Computed values

Formula & Symmetry & System & Method & Remark & V/N [A^3/atom] & expt. \\
\hline
IrGe$_2$ & Pnnm, No. 58 & - & r2SCAN meta-GGA & - & 17 & - \\
K$_3$Tl$_3$NiF$_8$ & R$\bar{3}$m, No. 166 & - & r2SCAN+U & - & 20 & - \\
Cu3AuAg2Zn8 & Pm & at 10 GPa & PET-MAD-S 1.6 (machine-learned potential) & doubtful: the cell's symmetry or starting geometry may have kept it from a lower structure & 13 & - \\
AuAlS$_2$ & P4$_2$/m, No. 84 & - & r2SCAN+D3(BJ) & doubtful: it relaxed to a cell whose proportions differ from the given one's by over 8% & 25 & - \\
SrYGa & Pnma, No. 62 & - & r2SCAN meta-GGA & - & 31 & - \\
Cr2Fe & Cmcm & - & MEAM (force field) & - & 12 & - \\
NaSnBr3 (sodium tin bromide) & P1, No. 1 & ordering with Cm symmetry, 57% of pairs unlike & rev-vdW-DF2 & - & 32 & - \\
BiReO$_4$ & Cmcm, No. 63 & - & r2SCAN meta-GGA & - & 13 & volume = 13.20 Å³/atom (diffraction) \\